Crystal & Symmetry & System & Functional & Remark & Result & experiment \\
\hline
Y-Pt-Sn compound Y2Pt2Sn & P4/mbm, #127 & - & DFT-r2SCAN & - & nearest neighbours (Pt–Pt) 2.82 Å; nearest neighbours (Y–Pt) 2.86 Å; nearest neighbours (Pt–Sn) 3.04 Å & - \\
P42/mnm ZnF2(100) on P4mm BaTiO3(110) & - & - & r2SCAN+rVV10 & - & work of separation 1.78 J/m²; shortest distance across 1.93 Å; interface dipole 1.07 eV & - \\
titanium vanadium molybdenum selenide (Ti2VMoSe8) & Pmm2, #25 & - & rev-vdW-DF2 & - & density of states within about 0.4 eV of the Fermi level 0.554 states/eV per atom & - \\
Mn-Fe-Pt compound Mn2FePt & I-4m2, #119 & - & DFT-r2SCAN & - & colour CIELAB (L*) 79; colour CIELAB (a*) -2; colour CIELAB (b*) -2; colour CIELAB (C*) 3 & - \\
gamma-CuBr & - & - & BLYP & without LO-TO splitting & highest zone-center phonon 94 cm-1 & highest zone-centre phonon 135 cm⁻¹ (77 K, inelastic neutron scattering) \\
Zr-Cu-Ag-Zn compound ZrCuAgZn & F-43m, #216 & - & DFT-r2SCAN & - & colour CIELAB (L*) 71; colour CIELAB (a*) 4; colour CIELAB (b*) -3; colour CIELAB (C*) 5 & - \\
amorphous As20Se40S40 & - & - & r2SCAN+rVV10 & a learned potential made the glass & density 3.47 g/cm³ & - \\
Ca-Zn compound Ca4Zn & P-421c, #114 & - & DFT-r2SCAN & - & plasma frequency 3.11 eV; rms Fermi velocity 4.25 ×10⁵ m/s; resistivity times mean free path 23.7 ×10⁻¹⁶ Ω m²; lowest plasma frequency 3.08 eV; highest plasma frequency 3.19 eV; resistivity times mean free path along best axis 23.4 ×10⁻¹⁶ Ω m² & - \\
magnesium platinum oxide (Mg2Pt3O8) & C2/m, #12 & F incorporated on the O sublattice, site 4i at 0.4 0 0.63 & DFT-HSE06 & further charges may be stable & transition level above valence band (+1/0) 1.43 eV; transition level below conduction band (+1/0) 1.61 eV; transition level above valence band (0/-1) 2.36 eV & - \\
Mn-Rh-Ir compound MnRhIr2 & I4/mmm, #139 & - & DFT-r2SCAN & - & mean interband ε2 from 800 to 2500 nm 65 & - \\
cobalt niobium telluride (CoNbTe2) & Cmce, #64 & - & DFT-r2SCAN & - & Neel temperature 111 K; mean field temperature 344 K; Curie Weiss temperature 209 K; magnon bandwidth 284 meV; fastest magnon speed 23 km/s & - \\
rubidium tin arsenide (Rb2SnAs2) & Ibam, #72 & - & r2SCAN+rVV10 and r2SCAN & - & electron Frohlich coupling 0.973; electron polaron binding 15 meV; electron polaron mass 0.22 m_e; hole Frohlich coupling 2.48; hole polaron binding 40 meV; hole polaron mass 1.9 m_e & - \\
SrSn0.75Zr0.25O3–LaScO3 heterointerface, strained to SrSn0.75Zr0.25O3 (001) & - & - & a dielectric-dependent hybrid + spin-orbit coupling & - & hole barrier from the first layer into the second -0.574 eV; computed first layer's gap 5.327 eV; computed second layer's gap 6.160 eV & - \\
NbAgRbCsS4 & C2/c, #15 & - & DFT-HSE06 & - & computed least direct gap 3.23 eV & - \\
Sc6AuGa5 & Cmmm & - & DFT-r2SCAN & - & mean Bader charge (Sc) 1.44 e; mean Bader charge (Au) -1.82 e; mean Bader charge (Ga) -1.36 e & - \\
Na2RbSbF6 & R3, #146 & - & DFT-r2SCAN & - & computed band gap 5.09 eV & - \\
Sc-Pt-Zn compound ScPt2Zn & Pmmn, #59 & - & DFT-r2SCAN & - & computed band gap 0.00 eV & - \\
Pt-Cu-Au compound Pt2Cu3Au3 & P2/m, #10 & P2/m order with 53% unlike pairs & TM & doubtful: it includes the strain energy of another functional's geometry & formation energy -0.02 eV/atom & - \\
SrCa6O17P4 & R-3m, #166 & electrons & r2SCAN + spin-orbit coupling & - & highest power factor over relaxation time (300 K) 3.1 ×10¹⁰ W/(m K² s); highest power factor over relaxation time (600 K) 8.1 ×10¹⁰ W/(m K² s); highest power factor over relaxation time (900 K) 13 ×10¹⁰ W/(m K² s) & - \\
cesium copper neptunium selenide (Cs2Cu2NpSe4) & C2/m, #12 & - & r2SCAN+rVV10 shifted to the HSE06 gap & - & refractive index at 589 nm (nearly perpendicular to the ab plane) 2.50; refractive index at 589 nm (along b) 3.00; refractive index at 589 nm (at 3° from a) 3.78 & - \\
scheelite WCaO4 & - & - & DFT-HSE06 & - & volume 13.2 Å³/atom & volume 13.02 Å³/atom (298 K, diffraction) \\
titanium tantalum carbide (TiTaC) & P3m1, #156 & - & DFT-r2SCAN & - & magnetisation 0.15 T; spin polarisation at Fermi level -36 % & - \\
barium silver scandium selenide (BaAgScSe3) & P21/m, #11 & - & r2SCAN+rVV10 & - & mean Bader charge (Ag) 0.16 e; mean Bader charge (Ba) 1.45 e; mean Bader charge (Sc) 1.81 e; mean Bader charge (Se) -1.14 e & - \\
double perovskite UMgSr2O6 & - & Nb incorporated on the U sublattice & r2SCAN with HSE06 band edges & - & zero phonon line (electron capture at charge 0) 2.98 eV; relaxation energy (electron capture at charge 0) 1.09 eV; mean phonon energy (electron capture at charge 0) 50 meV; lower bound on the Huang Rhys factor (electron capture at charge 0) 21.9; classical barrier to nonradiative capture (electron capture at charge 0) 0.82 eV; emission peak if radiative (electron capture at charge 0) 1.89 eV & - \\
Y-Pd-Cu-Ga compound Y2PdCuGa4 & Amm2, #38 & - & DFT-r2SCAN & - & elastic constant (C44) 48.7 GPa; elastic constant (C55) 63.6 GPa; elastic constant (C66) 86.2 GPa & - \\
Pb2C2O4Br2 & C2/m, #12 & - & r2SCAN+rVV10 & - & nearest neighbours (C–O) 1.26 Å; nearest neighbours (Pb–O) 2.51 Å; nearest neighbours (Pb–Br) 3.11 Å & - \\
C12H14CuF3O2 & P-1, #2 & - & r2SCAN+rVV10 & - & mean Bader basin volume (Cu) 14.2 Å³; mean Bader basin volume (H) 6.7 Å³; mean Bader basin volume (C) 9.8 Å³; mean Bader basin volume (O) 15.3 Å³; mean Bader basin volume (F) 14.3 Å³ & - \\
Nb-Rh-Zn compound NbRh2Zn & P4/mmm, #123 & - & DFT-HSE06 & - & computed band gap 0.00 eV & - \\
zinc titanium selenide (ZnTi2Se4) & Fd-3m, #227 & - & DFT-r2SCAN & - & reflectance (450 nm) 33 %; reflectance (550 nm) 32 %; reflectance (633 nm) 29 %; reflectance (650 nm) 28 % & - \\
Ir-Co compound Ir3Co & I4/mmm, #139 & - & DFT-HSE06 & - & density of states within about 0.4 eV of the Fermi level 0.549 states/eV per atom; spin polarisation near the Fermi level -14.38 %; largest spin moment on one atom 2.341 μB & - \\
ordered Zn0.25Hg0.75S0.25Se0.25Te0.5 & Cm, #8 & - & DFT-HSE06 & - & electron effective mass 0.04 m_e & - \\
amorphous SiO1.607N0.262 & - & - & r2SCAN+rVV10 & a learned potential made the glass; the cells have voids & harmonic heat capacity (100 K) 0.238 J/(g K); harmonic heat capacity (150 K) 0.389 J/(g K); harmonic heat capacity (200 K) 0.519 J/(g K); harmonic heat capacity (250 K) 0.629 J/(g K); harmonic heat capacity (300 K) 0.724 J/(g K); harmonic heat capacity (400 K) 0.868 J/(g K) & - \\